Simulation summary

Compound & Space group & System & measured & Theory & Volume [Å³ per atom] \\
\hline
molybdenum dinitride & Fd-3m & - & - & r2SCAN meta-GGA & 25 \\
B2 MoTa & - & - & - & r2SCAN meta-GGA & 17 \\
Ga$_{2}$Ni & P-3m1 & - & - & RPBE & 15 \\
magnesium thioindate & P3m1 & - & MgIn2S4 (Fd-3m): volume 21.80 Å³/atom (diffraction) & r2SCAN meta-GGA & 24 \\
Fe$_{3}$GaRh$_{2}$ & P-3m1 & - & - & GGA-PBE & 13 \\
titanium(III) nitride & - & - & volume 9.49 Å³/atom (diffraction) & r2SCAN meta-GGA & 9 \\
MoTi & Pm-3m & - & - & r2SCAN meta-GGA & 16 \\
lead(II) metavanadate & C2/c & - & - & r2SCAN+rVV10 & 12 \\
LiPt$_{2}$Zn & P4/mmm & - & - & r2SCAN meta-GGA & 13 \\
t-zirconium oxide & - & +1% uniaxial strain parallel to [110] & unstrained ZrO2 (P42/nmc): volume 11.16 Å³/atom (diffraction) & DFT-LDA & 11 \\
Ti$_{3}$W & P4/mmm & - & - & MACE-MPA-0 (machine-learned potential) & 17 \\
BiPd$_{2}$Pr & Fm-3m & - & - & GGA-PBEsol & 21 \\
LiBaH3 & Pm-3m & - & - & r2SCAN meta-GGA & 13 \\
AgH$_{2}$Na & C2/c & - & - & r2SCAN meta-GGA & 16 \\
Ca$_{2}$S$_{4}$SnSr & P2/m & - & - & GGA-PBEsol & 24 \\
DyAlO3 & Pnma & - & - & GGA-PBE & 10 \\
V2AlC MAX phase & P63/mmc & - & - & GGA-PBE & 12 \\
Li2O2 & P-6m2 & - & Li2O2 (P63/mmc): volume 8.37 Å³/atom (diffraction) & r2SCAN meta-GGA & 8 \\
EuCO3 & Pmmn & - & - & r2SCAN+rVV10 & 11 \\
AgCl$_{5}$Fe & C2/m & - & - & r2SCAN+rVV10 & 29 \\
O$_{2}$P & Pmn2$_{1}$ & - & - & r2SCAN+rVV10 & 14 \\
CuS$_{6}$Sn$_{2}$Tl$_{3}$ & P6$_{3}$ & - & - & r2SCAN meta-GGA & 24 \\
AcAlO$_{4}$Sr & C2/m & - & - & r2SCAN meta-GGA & 13 \\
ordered Mg$_{0.5}$Zn$_{0.5}$O & I4$_{1}$/amd & - & - & SevenNet-0 (machine-learned potential) & 10 \\
NbW$_{2}$ & I4/mmm & - & - & DFT-LDA & 16 \\
ordered MoGe$_{0.5}$Si$_{1.5}$ & Amm2 & - & - & MACE-MPA-0 (machine-learned potential) & 14 \\
NiAs-type cobalt monoantimonide & P6$_{3}$/mmc & - & volume 16.79 Å³/atom (diffraction) & r2SCAN meta-GGA & 17 \\
CoFe$_{3}$Ni$_{2}$ & P4/mmm & -1% equibiaxial strain in (001) & - & MEAM (force field) & 11 \\
MgRhRuSc & F-43m & - & - & GGA-PBE & 16 \\
GdRh2SiB & I4mm & - & - & GGA-PBE & 15 \\
Cr2O3 & Immm & - & Cr2O3 (R-3c): volume 9.64 Å³/atom (diffraction) & r2SCAN+U & 10 \\
B19 IrW & Pmma & - & volume 14.78 Å³/atom (diffraction) & DFT-LDA & 14 \\